First-principles data

We ran r²SCAN on monoclinic Zn5PdMg6 [P2/m] and found that its unscreened Drude ħω_p is 6.79 eV, its smallest principal Drude plasma energy ħω_p is 6.11 eV, its first (lowest) plasmon energy is 12.02 eV, its plasmonic quality factor −ε1/ε2 at 633 nm is 1.9, its solar absorptance at zero transmittance is 16 % and its luminous transmittance T_lum for a 10 nm thin film is 21 %.

When triclinic C14H14CoN2O8 [P-1] is calculated with r2SCAN+rVV10, the electron effective mass at 24° from the normal to the bc plane is 1.5 m_e, the electron effective mass at 19° from the c axis is 1.8 m_e and the conduction-band effective mass 3° off the ac-plane normal is 43 m_e.

We ran r²SCAN on monoclinic Cs3BSe3O12 [P21/c] and found that its E_f is -1.40 eV/atom.

We ran r2SCAN+D3(BJ) on monoclinic C10H6B2F4N4 [C2/m] and found that its V/N is 10.3 Å3/atom. When it is measured, the volume is 11.02 Å³/atom (295 K, diffraction).

We ran r²SCAN on tetragonal Fe2CaP2 [I4/mmm] and found that its net magnetization is 0.00 μB per atom.

We ran r2SCAN+rVV10 on LiTlScCl5 [C2/c] and found that its Li-site Vzz is 0.041 ×10²¹ V/m², its ηQ(Li) is 0.70, its Li quadrupolar coupling magnitude is 0.040 MHz, its highest zero-field quadrupole resonance frequency of the Li nuclei is 0.022 MHz, its Tl-site Vzz is 12.2 ×10²¹ V/m² and its ηQ(Tl) is 0.49.

When tetragonal NiTa7 [I4/mmm] is calculated with PET-OMat-S (machine-learned potential), the frequency of the lowest Γ-point optical mode (negative values denote imaginary frequencies) is 96.23 cm-1.

We ran r²SCAN on tetrataenite (NiFe) and found that its DOS at EF is 0.61 per eV per atom.

We ran r²SCAN on rhombohedral Rh3Ca2Sb [R-3m] and found that its modulus of rigidity is 50.0 GPa, its E-modulus is 131 GPa, its Poisson ratio (ν) is 0.31, its theoretical density is 7.43 g/cm³, its B is 117 GPa and its universal anisotropic index is 0.60.

We ran r2SCAN+rVV10 on USb2 [P4/nmm] and found that its U-projected spin moment magnitude from a calculation with spin-orbit coupling is 2.04 μ_B.

We ran LDA on trigonal Ta2CB [P-3m1] and found that its V/N is 12.0 Å3/atom.

We ran r²SCAN on Mg5ZnSSe2Te3 [Pm] and found that its average distance between Zn and its 4 nearest neighbours is 2.531 Å and its average distance between Mg and its 4 nearest neighbours is 2.673 Å.

When C2H2ClN3 [Pca21] is calculated with r2SCAN+rVV10, the V/N is 11.7 Å3/atom. Experimentally, it has a volume of 12.58 Å³/atom (296 K, diffraction).

We ran r²SCAN on cubic PdIrZrMg [F-43m] and found that its Zr 4d orbital occupancy per atom is 3.0, its occupied Zr 4d band centre relative to EF is -3.08 eV, its Ir 5d orbital occupancy per atom is 8.2, its occupied Ir 5d band centre relative to EF is -2.84 eV, its Pd 4d orbital occupancy per atom is 9.3 and its occupied Pd 4d band centre relative to EF is -3.74 eV.

We ran rev-vdW-DF2 on trigonal PtSn2Se6 [P-3m1] and found that its V/N is 24.2 Å3/atom.

We ran r²SCAN on hexagonal CuSrP [P63/mmc] and found that its average phonon frequency of the Sr atoms is 121 cm-1, its average phonon frequency of the Cu atoms is 140 cm-1 and its average phonon frequency of the P atoms is 245 cm-1.

We ran r²SCAN on rhombohedral Zn3Au2Rh2 [R-3m] and found that its E_f is -0.28 eV/atom.

We ran r2SCAN with HSE06 band edges on Mn incorporated on the Al sublattice in chalcopyrite AlAgSe2 [I-42d] (remark: further charges may be stable) and found that its E_ZPL (electron capture, initial charge 0) is 1.48 eV, its reorganization energy for electron capture by the q = 0 defect is 0.15 eV, its emission maximum assuming radiative electron capture by a center of charge 0 is 1.32 eV and its emission linewidth at 300 K for electron capture by the 0 charge state is 0.21 eV.

When monoclinic UKRb2Cl6 [C2/m] is calculated with r2SCAN+U, the Rb-site Vzz is -2.23 ×10²¹ V/m², the ηQ(Rb) is 0.55, the Rb quadrupolar coupling magnitude is 7.21 MHz, the highest zero-field quadrupole resonance frequency of the Rb nuclei is 3.78 MHz, the K-site Vzz is -0.71 ×10²¹ V/m² and the ηQ(K) is 0.23.

We ran HSE06 on cubic Laves phase Cr2Ta ((111) biaxial strain, ε = +1.5%) and found that its frequency of the lowest Γ-point optical mode (negative values denote imaginary frequencies) is 148.8 cm-1.

We ran r²SCAN on Sc2Pd2Ge3 [Cmcm] and found that its real permittivity ε′ at 633 nm is 4.7 and its imaginary part of the relative permittivity at 633 nm is 21.

We ran SevenNet-0 (machine-learned potential) on monoclinic CdMg2Se3 [Cc] and found that its V/N is 27.9 Å3/atom.

We ran r²SCAN on tetragonal Rh4La2CaAs3 [P-4m2] and found that its computed band gap is 0.00 eV.

We ran r²SCAN on cubic Mn4ZnS8 [F-43m] and found that its Im ε_inter at ħω = 3 eV is 8.0 and its Im ε_inter at ħω = 5 eV is 5.7.